{"formula": "trigonal Pt₂Ni₃Pb₄", "sg": "P3m1", "case": "on the lattice of Pt2Ni3Sn4", "xc": "GGA-PBEsol", "C33 [GPa]": 279.1, "C44 [GPa]": 65.30, "Poisson's ratio ν_H in the Hill approximation": 0.363, "polycrystalline longitudinal elastic wave velocity v_l [km s⁻¹]": 4.084, "shear sound speed (polycrystalline) [km s⁻¹]": 1.892, "θ_D^el [K]": 245.8}
{"formula": "trigonal LaYGa₂Al₂", "sg": "P3̄m1", "xc": "GGA-PBEsol", "C33 [GPa]": 71.97, "C44 [GPa]": 60.08, "directionally averaged bare plasma frequency [eV]": 3.834, "ab-plane unscreened plasma frequency [eV]": 4.244, "Drude plasma frequency for light polarized along c [eV]": 2.844, "ρ × λ (directional average) [10⁻¹⁶ Ω m²]": 17.30}
{"formula": "hexagonal Mn₃Sn", "sg": "P6₃/mmc", "xc": "BLYP", "C33 [GPa]": 134, "C44 [GPa]": 43.6, "C66 [GPa]": 33.6, "measured": "C33 = 165.3 GPa (hexagonal kagome, antiferromagnetic, single crystal, 300 K, resonant ultrasound spectroscopy), C44 = 52 GPa (hexagonal kagome, antiferromagnetic, single crystal, 300 K, resonant ultrasound spectroscopy), C66 = 50.8 GPa (hexagonal kagome, antiferromagnetic, single crystal, 300 K, resonant ultrasound spectroscopy)"}
{"formula": "tetragonal BaMoO₄", "xc": "r2SCAN+D4", "C33 [GPa]": 87.9, "C44 [GPa]": 29.4, "C66 [GPa]": 35.8}
{"formula": "perovskite EuMnO₃", "xc": "GGA-PBEsol", "C33 [GPa]": 269, "C44 [GPa]": 90.8, "C66 [GPa]": 93.7}
{"formula": "tetragonal Mg₄PdCu₃", "sg": "P4/mmm", "xc": "r2SCAN meta-GGA", "C33 [GPa]": 115.9, "C44 [GPa]": 68.15, "Poisson's ratio ν_H in the Hill approximation": 0.268, "polycrystalline longitudinal elastic wave velocity v_l [km s⁻¹]": 5.184, "shear sound speed (polycrystalline) [km s⁻¹]": 2.917, "θ_D^el [K]": 388.8}
{"formula": "tetragonal ZrTiCu₂Si₄", "sg": "P4mm", "xc": "GGA-PBEsol", "C33 [GPa]": 206.9, "C44 [GPa]": 120.6, "Poisson's ratio ν_H in the Hill approximation": 0.228, "polycrystalline longitudinal elastic wave velocity v_l [km s⁻¹]": 7.018, "shear sound speed (polycrystalline) [km s⁻¹]": 4.166, "θ_D^el [K]": 566.7}
{"formula": "hexagonal Ti₆LiAs₂", "sg": "P6̄2m", "xc": "GGA-PBEsol", "C33 [GPa]": 168.7, "C44 [GPa]": 89.04, "Poisson's ratio ν_H in the Hill approximation": 0.263, "polycrystalline longitudinal elastic wave velocity v_l [km s⁻¹]": 6.477, "shear sound speed (polycrystalline) [km s⁻¹]": 3.672, "θ_D^el [K]": 488.7}
{"formula": "trigonal Ti₂VC₃", "sg": "P3̄m1", "xc": "HSE06 hybrid DFT", "C33 [GPa]": 598.5, "C44 [GPa]": 228.0, "Poisson's ratio ν_H in the Hill approximation": 0.197, "polycrystalline longitudinal elastic wave velocity v_l [km s⁻¹]": 10.64, "shear sound speed (polycrystalline) [km s⁻¹]": 6.539, "θ_D^el [K]": 1015}
{"formula": "rutile-type MnF₂", "xc": "r2SCAN meta-GGA", "C33 [GPa]": 169, "C44 [GPa]": 28.2, "C66 [GPa]": 72.3, "measured": "C33 = 169.1 GPa (single crystal, 200 K, ultrasonic velocity), C44 = 32.01 GPa (single crystal, 200 K, ultrasonic velocity), C66 = 67.7 GPa (rutile, single crystal, ultrasonic light diffraction)"}
{"formula": "rhombohedral MgIn₂SiO₆", "sg": "R3̄", "xc": "GGA-PBEsol", "C33 [GPa]": 270.4, "C44 [GPa]": 79.45, "max. Γ phonon freq. (computed cell) [1/cm]": 720.2, "Poisson's ratio ν_H in the Hill approximation": 0.248, "polycrystalline longitudinal elastic wave velocity v_l [km s⁻¹]": 6.725, "shear sound speed (polycrystalline) [km s⁻¹]": 3.894}
{"formula": "rock-salt HfN", "sg": "Fm-3m", "xc": "r2SCANh", "C33 [GPa]": 625, "C44 [GPa]": 130, "C66 [GPa]": 130, "measured": "C44 = 150 GPa (rock salt)"}
{"formula": "CeCoIn5", "sg": "P4/mmm", "xc": "revPBE+D3", "C33 [GPa]": 141, "C44 [GPa]": 44.3, "C66 [GPa]": 52.3}
{"formula": "Nb₂CAs MAX phase", "sg": "P6₃/mmc", "xc": "optB86b-vdW", "C33 [GPa]": 351, "C44 [GPa]": 173, "C66 [GPa]": 113}
{"formula": "SrCdZn2Si2", "sg": "P-3m1", "xc": "HSE06 hybrid DFT", "C33 [GPa]": 68.46, "C44 [GPa]": 11.36, "Poisson's ratio ν_H in the Hill approximation": 0.368, "polycrystalline longitudinal elastic wave velocity v_l [km s⁻¹]": 3.938, "shear sound speed (polycrystalline) [km s⁻¹]": 1.798, "θ_D^el [K]": 219.2}
{"formula": "chalcopyrite NaPN₂", "sg": "I4̄2d", "xc": "GGA-PBEsol", "C33 [GPa]": 162.3, "C44 [GPa]": 117.1, "Poisson's ratio ν_H in the Hill approximation": 0.236, "polycrystalline longitudinal elastic wave velocity v_l [km s⁻¹]": 8.881, "shear sound speed (polycrystalline) [km s⁻¹]": 5.219, "θ_D^el [K]": 779.0}